Computed values

1. L12 YPd3 in Pm-3m: optB86b-vdW magnetic moment 0.0 μB/atom
2. Ir2TiAl in I4/mmm: DFT (r2SCAN) (remark: the magnetic order is undecided) magnetic moment 0.2 μB/atom
3. SmAlSF4 in Amm2: r²SCAN+rVV10 (remark: 4f moments left out; the magnetic order is undecided) magnetic moment 0.0 μB/atom
4. Fe7Al2 in P-3m1, +2.4% biaxial strain in the (0001) plane: HSE12s magnetic moment 2.4 μB/atom
5. Y2Sc2Sn2N in No. 139: DFT (r2SCAN) magnetic moment 0.1 μB/atom
6. Ag2HgGeSe2S2 in C2: DFT (r2SCAN) magnetic moment 0.0 μB/atom
7. Cs2MoI6 in No. 164: MS-PBEl magnetic moment 0.2 μB/atom
8. Na2PbNpCl8 in No. 10: r²SCAN+rVV10 magnetic moment 0.2 μB/atom
9. Zr5Ta2Nb5O5N15 in No. 8: DFT (r2SCAN) magnetic moment 0.0 μB/atom
10. Fe3PbSn2 in No. 191: optPBE-vdW (remark: not the ground state) magnetic moment 1.0 μB/atom
11. GdTaO4 in No. 36: DFT (r2SCAN) magnetic moment 0.0 μB/atom [measured: GdTaO4 (C2/c): saturation moment per atom = 1.147 μB (powder, saturating magnetisation at 2 K and 9 T)]
12. PbHgMn2Cl8 in P2/m: r²SCAN+U+rVV10 magnetic moment 0.0 μB/atom
13. Sr2Pt4As3 in No. 119: DFT (r2SCAN) magnetic moment 0.0 μB/atom
14. LiYTeS in No. 160: r²SCAN+rVV10 magnetic moment 0.0 μB/atom
15. NiNbF8 in No. 12: r²SCAN+U+rVV10 (remark: the magnetic order is undecided) magnetic moment 0.0 μB/atom
16. Na2LaPuO6 in No. 14: DFT (r2SCAN) magnetic moment 0.0 μB/atom